Calculated properties

Compound, Symmetry, Case, Method, Remark, Result, experimental value
Zr5Zn2, I4/mmm, spin-orbit: if heavy, isotropic Eliashberg theory in r²SCAN, -, superconducting temperature by isotropic Eliashberg theory 4.5 K, -
C16H12, "P21/c, #14", -, r²SCAN+rVV10, -, elastic constant (C11) 36.5 GPa; elastic constant (C12) 6.1 GPa; elastic constant (C13) 7.9 GPa; elastic constant (C22) 13.7 GPa; elastic constant (C23) 10.7 GPa; elastic constant (C33) 14.3 GPa, -
film of cubic Bi4Si3O12 (100) on tetragonal CaMoO4 (001), -, -, r²SCAN+rVV10 with HSE06 band edges, -, valence offset (film less substrate) 0.70 eV, -
zincblende gallium(III) nitride, -, -, PBE+D3, without LO-TO splitting, highest zone-center phonon frequency 533 cm-1, highest zone-centre phonon = 552 cm⁻¹
aluminium nitride, "P42/mnm, #136", "point defect H_{i}, under the most favorable growth conditions for the defect", r²SCAN with HSE06 band edges, -, formation energy with Fermi level in mid gap 2.15 eV, -
Hf5Te4, "I4/m, #87", -, "r²SCAN+rVV10, from the Fermi surface", -, mean plasma frequency 2.69 eV, -
ScHfFeRu, "P4mm, #99", -, r2SCAN, -, "sizes of spin moments (with spin-orbit coupling, Sc) 0.26 μB; sizes of spin moments (with spin-orbit coupling, Hf) 0.23 μB; sizes of spin moments (with spin-orbit coupling, Fe) 2.11 μB", -
La5Ni2Cu5, "C2/m, #12", -, r2SCAN, -, permittivity at 633 nm (ε1) -5.7; permittivity at 633 nm (ε2) 15, -
C3H16As2N2O8, C2/c, -, r²SCAN+rVV10, -, nearest neighbours (H–O) 1.01 Å; nearest neighbours (H–N) 1.03 Å; nearest neighbours (C–H) 1.09 Å; nearest neighbours (As–O) 1.65 Å, -
GaSBr, Amm2, -, HSE06+BSE, -, binding energy of the lowest direct exciton 0.528 eV; energy of the lowest bright exciton 2.925 eV; refractive index at 589 nm with excitons 2.221, -
Mn3CoGa4, "P4/mmm, #123", -, MACE-MPA-0 (machine-learned potential), without LO-TO splitting, highest zone-center phonon frequency 214 cm-1, -
cubic LaSn3 (110)/ferroelectric orthorhombic HfO2 (100) junction, -, -, r²SCAN+rVV10, this method failed a lab check: work of separation, work of separation 0.95 J/m², -
Pr2AlGe6(110) surface, "C2/m, #12", terminated by 2 Ge over Ge, r2SCAN, -, tensile surface stress averaged over directions 1.3 N/m, -
periclase (magnesia), -, point defect N_{i}, HSE06, -, zero phonon line (hole capture at charge -1) 3.86 eV; relaxation energy (hole capture at charge -1) 1.57 eV; emission peak if radiative (hole capture at charge -1) 2.29 eV; emission width at 300 K (hole capture at charge -1) 0.91 eV, -
double perovskite barium nickel tungstate, -, -, PBEsol, -, shear modulus (Hill average) 74.91 GPa; Young's modulus (Hill average) 192.3 GPa; elastic constant C11 229.5 GPa; elastic constant C12 107.7 GPa; elastic constant C44 86.03 GPa; largest spin moment on one atom 1.580 μB, "ordered moment = 2.3 μB (perovskite, for Ni, neutron diffraction)"
Ni2CoGe, "P4/mmm, #123", -, r2SCAN, -, resistivity times mean free path along worst axis 29.8 ×10⁻¹⁶ Ω m², -
Ti3Rh2Sn3, "P-62m, #189", -, r2SCAN, -, shear modulus 63.0 GPa; Young's modulus 163 GPa; Poisson ratio 0.30; density 8.22 g/cm³; hydrostatic bulk modulus 133 GPa; universal anisotropy index 0.03, -
Hf2ZrN, "P63/mmc, #194", "point defect Vac_{N}⁰, in the nitrogen-rich limit", r2SCAN, -, formation energy 3.60 eV, -
MgZn2In, "Amm2, #38", -, r2SCAN, -, states at the Fermi level 0.27 per eV per atom, -
K4Pa3NpN8, R-3m, -, r2SCAN, -, other spins edge below the valence band top 0.80 eV; other spins edge above the conduction band bottom 0.37 eV, -
LiAgAl, "P3m1, #156", -, r2SCAN, -, reflectance (450 nm) 61 %; reflectance (550 nm) 52 %; reflectance (633 nm) 53 %; reflectance (650 nm) 52 %, -
Rb2AgPuBr6, "P21/c, #14", -, r²SCAN+U, -, "sizes of spin moments (with spin-orbit coupling, Pu) 4.65 μB; net spin moment (with spin-orbit coupling) 4.86 μB per formula unit", -
W2Rh5Pt, "Amm2, #38", -, r2SCAN, "metallic, and in good metals electrons carry most of the heat", bulk over shear modulus 2.32; longitudinal sound speed 5.58 km/s; transverse sound speed 2.92 km/s; mean sound speed 3.27 km/s; Debye temperature 401 K; minimum lattice thermal conductivity 1.1 W/(m K), -
Y (0001)/ilmenite-structured ZnTiO3 (10−14) stack, -, -, r²SCAN+rVV10 with HSE06 band edges, -, electron barrier 0.88 eV, -
Ca3Ga2Sn2SiO12, I41/acd, -, r2SCAN, -, vibrational free energy (50 K) 72 meV/atom; vibrational free energy (100 K) 71 meV/atom; vibrational free energy (200 K) 64 meV/atom; vibrational free energy (298 K) 50 meV/atom; vibrational free energy (600 K) -29 meV/atom; vibrational free energy (1000 K) -189 meV/atom, -
Zr2CoSn2, "C2/m, #12", -, r2SCAN, -, elastic constant (C46) -3.2 GPa, -
Ra2NiCoS4, "P4mm, #99", -, r2SCAN, -, nearest neighbours (Co–S) 2.30 Å; nearest neighbours (Ni–S) 2.32 Å; nearest neighbours (Ra–S) 3.23 Å, -
Mg2Zn2Se3Te, "C2, #5", -, r2SCAN, -, formation energy -1.05 eV/atom, -
La2Ni4AuSi3, "P-4m2, #115", -, r2SCAN, -, permittivity at 633 nm (ε1) -2.7; permittivity at 633 nm (ε2) 19, -
beta-Ga2O3, C2/m, "C on O's site, site 4i at 0.5 0 0.76", r²SCAN with HSE06 band edges, further charges may be stable, zero phonon line (electron capture at charge +1) 2.24 eV; relaxation energy (electron capture at charge +1) 1.38 eV; mean phonon energy (electron capture at charge +1) 77 meV; lower bound on the Huang Rhys factor (electron capture at charge +1) 17.8; classical barrier to nonradiative capture (electron capture at charge +1) 0.13 eV; emission peak if radiative (electron capture at charge +1) 0.86 eV, -
Mn3Rh12Ir, "P4/mmm, #123", -, r2SCAN, -, mean Bader basin volume (Mn) 9.9 Å³; mean Bader basin volume (Rh) 14.6 Å³; mean Bader basin volume (Ir) 15.1 Å³, -
Sr2ZnBiP, "Cmc21, #36", -, r²SCAN+rVV10, -, nearest neighbours (Zn–P) 2.52 Å; nearest neighbours (Sr–P) 2.95 Å; nearest neighbours (Zn–Bi) 2.96 Å, -